First-principles data

K4TlNp3O12 (Im-3m) by r2SCAN+U → mean Bader atomic volume of potassium 18.7 Å³, mean Bader atomic volume of thallium 18.8 Å³, mean Bader atomic volume of neptunium 14.1 Å³, mean Bader atomic volume of oxygen 15.2 Å³
15R-zinc sulphide by HSE06+D3 → mean atomic volume 19.2 Å³ per atom; vs experimental value: volume = 19.85 Å³/atom (15-layer polytype, diffraction)
skutterudite CeFe4As12 by r2SCAN meta-GGA → elastic stiffness constant C11 288 GPa, elastic stiffness constant C12 45.7 GPa, elastic stiffness constant C44 93.0 GPa
ScHfCoRu (F-43m) by r2SCAN meta-GGA (remark: metallic, and in good metals electrons carry most of the heat) → electronic thermal conductivity κ_e at 300 K estimated using the Wiedemann-Franz law 110 W/(m K), B/G ratio 1.97, longitudinal wave velocity 5.14 km/s, S-wave velocity V_S 2.83 km/s, mean sound velocity v_m 3.15 km/s, Debye temperature θ_D 372 K, glass limit of κ_lat 0.94 W/(m K)
Y3AgO6 (P-1), T = 600 K by r2SCAN meta-GGA → lattice thermal conductivity along the a axis within a single 100 nm grain 3.3 W/(m K), phonon thermal conductivity in the b direction inside one 100 nm grain 3.7 W/(m K), lattice contribution to the thermal conductivity along c within one grain of size 100 nm 3.0 W/(m K)
C13H11N (Pc) by r2SCAN+rVV10 shifted to the HSE06 gap → refractive index n along [010] at λ = 589 nm 1.67, index of refraction at 589 nm along a principal axis tilted 34° from a 1.86, index of refraction at 589 nm for light polarized 30° from the c-axis 2.57
Mo2FeGaN (P4/mmm) by r2SCAN meta-GGA → Mo 4d projected DOS at the Fermi level (states/eV per Mo atom) 0.81, Fe 3d projected DOS at the Fermi level (states/eV per Fe atom) 0.60, Ga 4s projected DOS at the Fermi level (states/eV per Ga atom) 0.007, Ga 4p projected DOS at the Fermi level (states/eV per Ga atom) 0.087, N 2p projected DOS at the Fermi level (states/eV per N atom) 0.030
Hg2(CN2)Cl2 (P2_1/c) by HSE06 hybrid DFT → calculated energy band gap 3.08 eV
Li2CeBr6 (P-31m) by r2SCAN+rVV10 → elastic stiffness constant C11 37.1 GPa, elastic stiffness constant C12 11.9 GPa, elastic stiffness constant C13 7.0 GPa, elastic stiffness constant C33 23.0 GPa, elastic stiffness constant C44 5.3 GPa, elastic stiffness constant C15 1.5 GPa
Ca3Pd2Ge2 (Pbcm) by r2SCAN meta-GGA → density of states at the Fermi level 0.33 per eV per atom
Mg4Zr (I4/mmm) by r2SCAN meta-GGA → smallest magnesium–magnesium separation d_min 3.12 angstrom, Mg–Zr nearest-neighbor distance 3.16 angstrom
LaCdAsO (P4/nmm) by r2SCAN meta-GGA → mean atomic volume 20.8 Å³ per atom
CaBiO3(001) surface (P2_1/c), O-terminated, with O and 2 Bi beneath and, on the other side, CaO-terminated, with CaO beneath by r2SCAN meta-GGA → averaged surface energy E_surf 0.83 J m-2, offset of the empty surface band minimum below the bulk CBM 0.60 eV, tensile surface stress averaged over both faces and all in-plane directions 0.3 N/m
Na4Ag2AsP (Amm2), at 300 K by r2SCAN meta-GGA → median phonon mean free path for heat conduction 11 nm, median group velocity of heat-carrying phonons 2.1 km/s, median lifetime of the phonons responsible for heat conduction 5.1 ps
Cd3ZnS3Se (R3m) by Stillinger-Weber (force field) → K_0 65 GPa
TlMg4Mn6O15 (R32) by r2SCAN+U → total magnetic moment per atom 0.81 μB per atom
Mg3NiSi4P8 (C2) by r2SCAN meta-GGA → mean atomic volume 20.0 Å³ per atom
NbWFe4 (F-43m) by r2SCAN meta-GGA → L* value 82, redness (a*) -1, CIELAB b* 2, CIELAB chroma C* 2
TaO(AsO4) (P4/n), mobile electrons by HSE06 + SOC → 600 K Seebeck coefficient when doped to 1e+18 carriers per cubic centimeter -595 μV/K, 600 K Seebeck coefficient when doped to 1e+19 carriers per cubic centimeter -398 μV/K, 600 K Seebeck coefficient when doped to 1e+20 carriers per cubic centimeter -213 μV/K, 600 K Seebeck coefficient when doped to 1e+21 carriers per cubic centimeter -107 μV/K
mitrofanovite Pt3Te4 (R-3m) by r2SCAN+D4 → K_0 62 GPa
ScSi2TaO8 (I-4) by HSE06 hybrid DFT → calculated energy band gap 5.19 eV
UPt3 (P63/mmc) by r2SCAN meta-GGA → bare intraband plasma frequency ħω_p 2.92 eV, minimum Drude plasma frequency over polarization directions 2.44 eV, lowest plasmon frequency 13.31 eV, fraction of incident sunlight absorbed by an opaque specimen 48 %, visible light transmittance of a 10 nm film 20 %, hyperbolic bandwidth 0.00 eV; vs experimental value: plasma energy = 2.6 eV (polycrystal, 1.2 K)
K2VO2(PO4) (P2_1/c) by r2SCAN meta-GGA → static dielectric constant ε_0 7.0
Sr4Tc5O15 (P4/m), double counting: following, bands: pbesol, kelvin: 600 by PBEsol+DMFT at 600 K, paramagnetic → energy gap from paramagnetic DMFT 0.0 eV, long-time local moment from DMFT 1.99 μ_B, instantaneous on-site magnetic moment m_inst (DMFT) 2.44 μ_B
SrPtGa2Si (I4mm) by rMS-RPBEl (remark: doubtful: it includes the strain energy of another functional's geometry) → heat of formation -0.65 eV atom⁻¹
Tl6TeO12 (R-3), mobile electrons by HSE06 + SOC → 600 K Seebeck coefficient when doped to 1e+18 carriers per cubic centimeter -336 μV/K, 600 K Seebeck coefficient when doped to 1e+19 carriers per cubic centimeter -156 μV/K, 600 K Seebeck coefficient when doped to 1e+20 carriers per cubic centimeter -46 μV/K
C14H26N2O12Zn (P-1) by r2SCAN+rVV10 → pressure derivative of the band gap -110 meV/GPa, calculated band gap volume deformation potential 1.86 eV, calculated volume deformation potential of the minimum direct band gap 2.07 eV, bulk modulus −V(∂P/∂V) 16.9 GPa
HfSnTe4 (P3m1), superlattice, 1/1 stacking by r2SCAN meta-GGA → average DOS within approximately ±0.4 eV of the Fermi level 0.256 states/eV per atom
La2NiIr3Ge4 (P-4m2) by r2SCAN meta-GGA → logarithmic derivative of the magnetic moment with respect to volume 1.75, bulk modulus −V(∂P/∂V) 148 GPa
MgPtCuAl (F-43m) by r2SCAN meta-GGA → density of states at the Fermi level 0.28 per eV per atom
TaZrMo4 (F-43m) by HSE06 hybrid DFT → lowest optical-branch frequency at the BZ center (negative for an imaginary mode) 135.2 cm-1
Im-3m Nb (110) deposited on P4_2/mnm Bi2MgO6 (100) by r2SCAN+rVV10 with HSE06 band edges (remark: this method failed a lab check: a barrier's change between two metals on one substrate) → φ_Bn -1.06 eV, φ_Bp 2.13 eV